Computed values

[GGA-PBEsol] Li3Sb in Fm-3m, +3.6% shear strain between [001] and [110] (remark: doubtful: differences from other cells or methods may come from unequal k-meshes, smearings or other settings): electron effective mass = 0.36 mₑ
[GGA-PBEsol] rock-salt HfN in Fm-3m, +3% biaxial strain in the (001) plane: bulk resistivity at room temperature = 14.8 uOhm cm; vs measured: unstrained HfN (Fm-3m): resistivity 33 μΩ cm (295 K, handbook value)
[derived from HSE06 and from r²SCAN's bands with HSE06's correction to the gap (with spin-orbit coupling)] trigonal yttrium silver telluride (YAgTe2) in P-3m1, #164, temperature: 300, carriers: holes, doping: 19: theoretical band gap including spin-orbit coupling = 0.93 eV
[r²SCAN fit to orders, Monte Carlo] thiospinel CoRh2S4 in Fd-3m, #227, transition: Néel: antiferromagnetic ordering temperature T_N by total-energy mapping = 319 K; vs measured: Néel temperature 400 K (spinel)